With MACE-MPA-0 (machine-learned potential), we obtain for CsLuO2 (P63/mmc) a cell volume per atom of 18 A^3/atom.

With r2SCAN meta-GGA, we obtain for Pt8LaBaB2 (P6/mmm) a cell volume per atom of 17 A^3/atom.

Calculations on Mg2CaSr6 (C2/m) with r2SCAN meta-GGA yield a cell volume per atom of 46 A^3/atom.

With HSE06 hybrid DFT, we obtain for ScO (P63/mmc) a cell volume per atom of 11 A^3/atom.

Calculations on CuGeBiTe (R3m) with r2SCAN+D3(BJ)-ATM yield a cell volume per atom of 28 A^3/atom.

Calculations on ZrGeO4 (I41/a) with r2SCAN meta-GGA yield a cell volume per atom of 10 A^3/atom. When it is measured, the volume is 10.41 Å³/atom (diffraction).

With GGA-PBEsol, we obtain for Ca8BaAs6 (R-3) a cell volume per atom of 29 A^3/atom.

With GGA-PBEsol, we obtain for ZnMg2O3 (I4/mmm) (-1% biaxial strain in the (100) plane) a cell volume per atom of 9 A^3/atom.

With r2SCAN+rVV10, we obtain for TcP3 (Pnma) a cell volume per atom of 15 A^3/atom.

Calculations on BaMgNiF6 (P-31c) with r2SCAN+U yield a cell volume per atom of 15 A^3/atom.

With r2SCAN meta-GGA, we obtain for Ga2Cd2Se5 (P21) a cell volume per atom of 26 A^3/atom.

With WC, we obtain for Mg5SnS4Te2 (P3m1) a cell volume per atom of 27 A^3/atom.

With r2SCAN0, we obtain for PrH2 (Fm-3m) a cell volume per atom of 14 A^3/atom. As measured, PrH2 (Fm-3m) has a volume of 13.80 Å³/atom (diffraction).

With HSE06 hybrid DFT, we obtain for Nb2RuAl3 (R-3m) a cell volume per atom of 15 A^3/atom.

With MACE-MPA-0 (machine-learned potential), we obtain for InNiRhCd (F-43m) a cell volume per atom of 16 A^3/atom.

Calculations on HfSc2MgDy6S14 (P2/m) with r2SCAN+rVV10 yield a cell volume per atom of 23 A^3/atom.

With r2SCAN meta-GGA, we obtain for Ga2SiSe (I-42d) a cell volume per atom of 23 A^3/atom.

Calculations on Li5VO4F (Cc) with r2SCAN+U yield a cell volume per atom of 10 A^3/atom.

With r2SCAN meta-GGA, we obtain for Ru2SiO6 (P-421m) a cell volume per atom of 10 A^3/atom.

With r2SCAN meta-GGA, we obtain for a random solid solution of Mo0.062Ga0.938N (P63mc) a cell volume per atom of 12 A^3/atom.

With r2SCAN meta-GGA, we obtain for Ir2NiBa (R3m) a cell volume per atom of 23 A^3/atom.

Calculations on Sr4O2TeSe (Amm2) with SG4 yield a cell volume per atom of 26 A^3/atom.

With r2SCAN meta-GGA, we obtain for Sn4Pd15Cr (P4/mmm) a cell volume per atom of 16 A^3/atom.

With r2SCAN+rVV10, we obtain for KTlReCl6 (P-31c) a cell volume per atom of 30 A^3/atom.